Calculations on Ta2FePdSn2 (I-42d) with DFT-r2SCAN (remark: signs depend on the cell's orientation) yield a piezoelectric modulus d14 of 13.7 pC/N and a piezoelectric modulus d36 of 19.0 pC/N.

With DFT-r2SCAN, we obtain for Ag2BiCu4O8 (P2/c) a magnetic moment per atom of 0.00 Bohr magnetons per atom.

Experimentally, SiO2 (P3221) has a = 4.912, c = 5.404 Å (diffraction) and a density of 2.66 g/cm³ (quartz, specific gravity). Calculations on alpha-quartz SiO2 with DFT-r2SCAN yield a unit-cell parameter a of 4.921 Å, a cell parameter along the c axis of 5.416 Å, a theoretical density of 2.635 g cm⁻³, a mean distance to the closest neighbouring atom of 1.612 Å and a Si–neighbour distance averaged over the 4 closest atoms of 1.614 Å.

Calculations on the point defect Va_As in MgGeAs2 (I-42d) with DD-RSH-CAM yield an E(+3/+2) - E_VBM of 0.13 eV, an E_CBM - E(+3/+2) of 1.59 eV, an E(+2/+1) - E_VBM of 0.15 eV, an E_CBM - E(+2/+1) of 1.57 eV, an E(+1/0) - E_VBM of 0.53 eV and an E_CBM - E(+1/0) of 1.19 eV.

With r²SCAN with HSE06 band edges, we obtain for the point defect N_O in Ta2O5 (Cm) (site 2a at 0.32 0 0.16) (remark: further charges may be stable) a ZPL (e⁻ capture at q = 0) of 2.92 eV, a relaxation energy E_rel (electron capture, initial charge 0) of 1.11 eV, an average vibrational quantum for electron capture by a centre of charge 0 of 58 meV, a lower bound to the Huang-Rhys S factor for electron capture at a centre in charge state 0 of 19.1, a classical energy barrier to non-radiative electron capture by the defect in charge state 0 of 0.74 eV and a luminescence band maximum for radiative capture of an electron by the defect with charge 0 of 1.81 eV.

Calculations on a (11-20) slab of Zr2GaC (R-3m) (6.6 Å film) with DFT-PBEsol yield a WF of 3.12 eV.

With DFT-PBEsol, we obtain for Pd4Cu5 (I4/mmm) a stiffness matrix element C33 of 205.3 GPa, a stiffness matrix element C44 of 88.92 GPa, a Poisson's ratio ν_H in the Hill approximation of 0.368, a polycrystalline longitudinal elastic wave velocity v_l of 4.877 km s⁻¹, a polycrystalline transverse sound velocity of 2.228 km s⁻¹ and a Debye temperature (elastic) of 318.8 K.

Calculations on Cu2GaAlTe4 (I-42m) with HSE06 + spin-orbit coupling yield an intrinsic Seebeck coefficient at 600 K of -284 uV/K and an intrinsic Seebeck coefficient at 900 K of -198 uV/K.